Simulation summary

harmonic phonons (r²SCAN+U, with PBEsol+U's Born charges) run on AgUF6 in P42/m finished: ω_upper/ω_lower of the lowest-lying phonon gap (r2SCAN+U, 1 if none) = 1.06, vibrational zero-point energy at the r2SCAN+U level = 42.0 meV/atom, S_vib (298 K, r2SCAN+U) = 248.0 J/(mol K), phonon heat capacity at 298 K in the harmonic approximation (r2SCAN+U) = 176.0 J/(mol K)
PET-OMAD-S (machine-learned potential) run on MgTiS3 in R-3 finished: lowest Γ-point phonon frequency excluding acoustic modes (imaginary reported as negative) = 98.74 cm⁻¹, direction-averaged CLTE at 300 K = 11.80 ×10⁻⁶ K⁻¹, thermodynamic Grüneisen parameter γ_th at 300 K = 1.355, constant-pressure heat capacity (Cp) at 300 K = 114.15 J/(mol K), S(298.15 K) = 137.75 J/(mol K)
PET-OMAD-S (machine-learned potential) run on cubic magnesium stannide (Mg2Sn) finished: lowest Γ-point phonon frequency excluding acoustic modes (imaginary reported as negative) = 185.9 cm⁻¹, direction-averaged CLTE at 300 K = 17.29 ×10⁻⁶ K⁻¹, thermodynamic Grüneisen parameter γ_th at 300 K = 1.449, constant-pressure heat capacity (Cp) at 300 K = 72.60 J/(mol K), S(298.15 K) = 107.34 J/(mol K) [experimental value: linear thermal expansion coefficient 16 10⁻⁶/K (300 K), Grüneisen parameter 1.27 (high-temperature value, thermal expansion), heat capacity 72.5 J/(mol K) (300 K), standard entropy 24.25 cal/(mol K) (298 K)]
r²SCAN, harmonic, at constant volume run on NaOH (sodium hydroxide) in Pbcm finished: C_v (r2SCAN, harmonic, T = 298 K) = 52.2 J/(mol K) [experimental value: NaOH (Cmcm): heat capacity 59.54 J/(mol K) (298 K)]
GGA-PBEsol run on zinc blende aluminum arsenide (AlAs) in F-43m finished: direction-averaged CLTE at 300 K = 3.894 ×10⁻⁶ K⁻¹, thermodynamic Grüneisen parameter γ_th at 300 K = 0.529, constant-pressure heat capacity (Cp) at 300 K = 44.22 J/(mol K), S(298.15 K) = 55.32 J/(mol K) [experimental value: linear thermal expansion coefficient 5.2 10⁻⁶/K (sphalerite, 300 to 1100 K, mean, from lattice parameter data), Grüneisen parameter 0.66 (high-temperature value, thermal expansion), heat capacity 43.2 J/(mol K) (300 K, handbook value), standard entropy 60.2 J/(mol K) (cubic, 298 K)]
PET-OMAD-S (machine-learned potential) run on zircon-type lutetium orthovanadate (LuVO4), at 6 GPa finished: lowest Γ-point phonon frequency excluding acoustic modes (imaginary reported as negative) = 74.71 cm⁻¹, direction-averaged CLTE at 300 K = 12.33 ×10⁻⁶ K⁻¹, thermodynamic Grüneisen parameter γ_th at 300 K = 2.452, constant-pressure heat capacity (Cp) at 300 K = 116.70 J/(mol K), S(298.15 K) = 130.68 J/(mol K) [experimental value: LuVO4 (zircon, I41/amd) at ambient pressure: linear thermal expansion coefficient 6.34 10⁻⁶/K (298 to 1273 K, average over axes, high-temperature XRD)]
PET-OMAD, quasi-harmonic to first order, at constant pressure (on a structure that the potential relaxed and DFT didn't) run on Sc2OsAl in Fm-3m finished: C_p at 300 K (MLIP) = 92.4 J/(mol K)
PET-OMAD-S (machine-learned potential) run on NbAs2 (niobium diarsenide) in C2/m finished: direction-averaged CLTE at 300 K = 8.141 ×10⁻⁶ K⁻¹, thermodynamic Grüneisen parameter γ_th at 300 K = 1.368, constant-pressure heat capacity (Cp) at 300 K = 70.59 J/(mol K), S(298.15 K) = 90.75 J/(mol K)
GGA-PBEsol run on ordered BeTe0.75S0.25 in P-43m finished: direction-averaged CLTE at 300 K = 7.461 ×10⁻⁶ K⁻¹, thermodynamic Grüneisen parameter γ_th at 300 K = 0.892, constant-pressure heat capacity (Cp) at 300 K = 40.56 J/(mol K), S(298.15 K) = 47.62 J/(mol K)
PET-OMAD-S (machine-learned potential) run on AlB2-type scandium diboride (ScB2) in P6/mmm finished: lowest Γ-point phonon frequency excluding acoustic modes (imaginary reported as negative) = 414.2 cm⁻¹, direction-averaged CLTE at 300 K = 5.625 ×10⁻⁶ K⁻¹, in-plane (⊥ c) coefficient of linear thermal expansion at 300 K = 1.701 ×10⁻⁶ K⁻¹, linear thermal expansivity along c at 300 K = 13.47 ×10⁻⁶ K⁻¹, thermodynamic Grüneisen parameter γ_th at 300 K = 1.070, constant-pressure heat capacity (Cp) at 300 K = 49.47 J/(mol K) [experimental value: linear thermal expansion coefficient 7.1 10⁻⁶/K (293 to 873 K, average over directions), linear thermal expansion coefficient 4.9 10⁻⁶/K (along c, 303 to 1373 K)]
GGA-PBEsol run on Ti3NbC4 in Pm-3m finished: direction-averaged CLTE at 300 K = 5.588 ×10⁻⁶ K⁻¹, thermodynamic Grüneisen parameter γ_th at 300 K = 1.665, constant-pressure heat capacity (Cp) at 300 K = 141.60 J/(mol K), S(298.15 K) = 107.68 J/(mol K)
GGA-PBEsol run on bcc sodium (Na), initial structure: BCC (remark: doubtful) finished: direction-averaged CLTE at 300 K = 55.67 ×10⁻⁶ K⁻¹, thermodynamic Grüneisen parameter γ_th at 300 K = 1.225, constant-pressure heat capacity (Cp) at 300 K = 26.37 J/(mol K), S(298.15 K) = 48.44 J/(mol K) [experimental value: linear thermal expansion coefficient 72 10⁻⁶/K (bcc, 273 to 373 K), Grüneisen parameter 1.25 (298 K, from thermal expansion data), heat capacity 28.2 J/(mol K) (298.15 K, evaluated compilation), standard entropy 51.21 J/(mol K) (298 K)]